We ran DFT (r2SCAN) on hexagonal AgY$_3$SiSe$_7$ [#173] and found that its energy above the ground-state hull is 27 meV per atom, its cohesive energy (E$_{coh}$) is 4.63 eV atom⁻¹ and its D$_{calc}$ is 5.59 g cm⁻³. We ran DFT (r2SCAN) on tetragonal AlTi$_2$ScC [#123] and found that its ε″ (interband, 3 eV) is 17 and its ε″ (interband, 5 eV) is 8.9. We ran isotropic Eliashberg theory in r2SCAN on tetragonal Ti$_4$ScN$_5$ [#87] (spin-orbit: if heavy) and found that its r2SCAN superconducting transition temperature from isotropic Eliashberg theory including any spin-orbit correction is 9.7 K. We ran r2SCAN+rVV10 on K2TlSbI6 [R3] and found that its energy above the ground-state hull is 45 meV per atom, its cohesive energy (E$_{coh}$) is 2.51 eV atom⁻¹, its D$_{calc}$ is 4.28 g cm⁻³ and its formation energy per atom including spin-orbit coupling is -0.907 eV atom⁻¹. We ran DFT (r2SCAN) on orthorhombic ordered Ca$_3$Sb$_{0.5}$As$_{1.5}$ [#36] and found that its r2SCAN band gap without spin-orbit coupling is 1.18 eV. We ran r2SCAN+U on CrPaTiO6 [P-31c] and found that its energy above the ground-state hull is 219 meV per atom, its D$_{calc}$ is 6.81 g cm⁻³ and its formation energy per atom including spin-orbit coupling is -3.097 eV atom⁻¹. When KPO3 [P21/c] (no spin) is calculated with hybrid DFT (HSE06), the average volume per atom is 17 Å3/atom. As measured, KPO3 (Pnma) has a volume of 17.11 Å³/atom (diffraction). We ran hybrid DFT (HSE06) on orthorhombic ZnMg$_2$O$_3$ [#47] and found that its calculated min. direct gap is 4.507 eV. When cubic InAg$_2$Sc [#225] is calculated with WC, the D(E) averaged from about 0.2 eV below to about 0.2 eV above E$_F$ is 0.403 states/eV per atom and the average band velocity magnitude at E$_F$ is 6.161 10⁵ m/s. We ran hybrid DFT (HSE06) on orthorhombic AlLa$_3$O$_6$ [#36] and found that its calculated E$_g$ (direct) is 5.89 eV, its calculated band gap with SOC is 5.84 eV, its D$_{calc}$ is 5.79 g cm⁻³ and its ΔE vs. competing phases is 20 meV per atom. We ran HISS on cubic AlCoPtZr [#216] (remark: not the ground state) and found that its D(E) averaged from about 0.2 eV below to about 0.2 eV above E$_F$ is 0.090 states/eV per atom, its spin polarization near the Fermi level is 96.72 % and its largest local spin magnetic moment μ$_{spin}$ is 1.909 μB. When Fe5Co [P-1] is calculated with DFT (r2SCAN), the D$_{calc}$ is 8.11 g cm⁻³. When hexagonal ZnLaGe [#194] is calculated with DFT (r2SCAN), the average volume per atom is 23 Å3/atom. When MgCoIr [Imma] is calculated with hybrid DFT (HSE06), the calculated bandgap energy is 0.0 eV. When NaYIn2I6 [R3] is calculated with DFT (r2SCAN) (remark: doubtful), the hole effective mass m$_h$* harmonically averaged over directions is 1.878 mₑ. When Fm-3m Pb(100) on F-43m CuCl(110), fit 2 is calculated with r2SCAN+rVV10 with HSE06 band edges (remark: this method failed a lab check: a barrier's change between two metals on one substrate), the Schottky barrier to the conduction band is 1.34 eV and the Schottky barrier to the valence band is 1.02 eV. When AuAsS [Pca21] is calculated with r2SCAN+rVV10, the calculated lowest direct bandgap including spin-orbit interaction is 0.78 eV. We ran hybrid DFT (HSE06) on cubic InRh$_2$Fe [#225] and found that its heat of formation is -0.6 eV atom⁻¹. We ran r2SCAN+rVV10 shifted to the HSE06 gap on Pd(AsF6)Br [P1] and found that its high-frequency relative permittivity is 8.79, its Δn(λ → ∞) is 2.967, its birefringence at 589 nm is 1.113, its photon energy at which the direct absorption coefficient reaches 1 μm⁻¹ is 1.52 eV and its calculated onset–gap separation (E$_{onset}$ − E$_{gap}$) is 0.12 eV. When La2Co2Zn [C2/c] is calculated with DFT (r2SCAN), the average Bader volume of La is 22.8 Å^3, the average Bader volume of Co is 18.3 Å^3 and the average Bader volume of Zn is 19.4 Å^3. We ran r2SCAN+rVV10 on NdSe(100)/NiMnSb(100) and found that its work of separation per unit area is 2.74 J m⁻², its shortest interfacial contact distance is 2.29 Å and its contact potential V$_c$ is -1.17 eV. We ran r2SCAN+rVV10 on Ca3InBi2N [Immm] and found that its average partial charge on calcium by Bader partitioning is 1.39 e, its average partial charge on indium by Bader partitioning is 0.71 e, its average partial charge on bismuth by Bader partitioning is -1.57 e and its average partial charge on nitrogen by Bader partitioning is -1.76 e. When free carriers (electrons) in stannite CdCu$_2$GeSe$_4$ is calculated with r2SCAN with spin–orbit coupling (remark: The undoped crystal's own electrons and holes change the coefficient by 10 μV/K or more up to 10¹⁸ per cm³ at 600 K and up to 10¹⁹ at 900 K, and the second set's often at heavier doping and lower temperature too. Those values hang on the gap, and on giving electrons and holes the same relaxation time. r2SCAN usually makes a gap too narrow. HSE06 gives these bands a gap of 0.82 eV), the maximum PF/τ at room temperature is 1.7 ×10¹⁰ W/(m K² s), the maximum PF/τ at 600 K is 7.1 ×10¹⁰ W/(m K² s) and the maximum PF/τ at 900 K is 15 ×10¹⁰ W/(m K² s). When tetragonal Al$_2$ZnCo$_5$B$_2$ [#127] is calculated with DFT (r2SCAN), the N(E$_F$) is 0.27 per eV per atom.